Simulation summary

HfCu2Zn3 (#191) by r²SCAN → volume 14 Å³/atom
Ca4ZnO5 (I4) by GGA-PBEsol → volume 13 Å³/atom
Mn5Co3PtNi (#99) by MACE-MPA-0 (machine-learned potential) → volume 13 Å³/atom
CuAu6Zn2 (#136) by r²SCAN → volume 16 Å³/atom
La2MgGaS5 (#36) by r²SCAN → volume 22 Å³/atom
AlRhNpO6 (#102) by r²SCAN+U → volume 11 Å³/atom
LaYMnRh2 (Pmmn) by SevenNet-l3i5 (machine-learned potential) → volume 21 Å³/atom
B2 RuGa by r²SCAN → volume 13 Å³/atom; vs experimental value: volume 13.64 Å³/atom (diffraction)
Nd6WO12 (#148) by r²SCAN → volume 15 Å³/atom
SnGe2 (#164), ε_biax = +1% in the (0001) plane by HSE12 → volume 27 Å³/atom
Cu2SrSnSe4 (I-42m), at 4 GPa by HSE → volume 23 Å³/atom
cubic perovskite barium iridate by B3LYP → volume 13 Å³/atom; vs experimental value: volume 13.79 Å³/atom (diffraction)
ZrCuIn (#186) by r²SCAN → volume 19 Å³/atom
beryllium polonide (BePo) (#186) by r²SCAN → volume 25 Å³/atom
hexagonal perovskite Ba3MgIr2O9 by r²SCAN → volume 14 Å³/atom
ScTiS3 (#12) by r²SCAN → volume 20 Å³/atom
MgPaBr6 (#12) by r²SCAN+rVV10 → volume 32 Å³/atom
tin ditelluride (SnTe2) (#186), ε_biax = -1% in the (0001) plane by rev-vdW-DF2 (remark: doubtful: it relaxed to a cell whose proportions differ from the given one's by over 8%) → volume 31 Å³/atom
Ni0.5Zn0.5CO3 (#167), random substitutional alloy by r²SCAN+U → volume 9 Å³/atom
BeGa2Te2 (#141) by r²SCAN+rVV10 → volume 26 Å³/atom
BaAu2SiTe3Se (#1), uniaxially strained by +1.6% along [100] by r²SCAN → volume 33 Å³/atom
ZnHg3Te4 (R3m) by Stillinger-Weber (force field) → volume 32 Å³/atom
Ti3MoN5 (#11) by r²SCAN → volume 10 Å³/atom
Sr8P2N3 (#12) by r²SCAN+rVV10 → volume 28 Å³/atom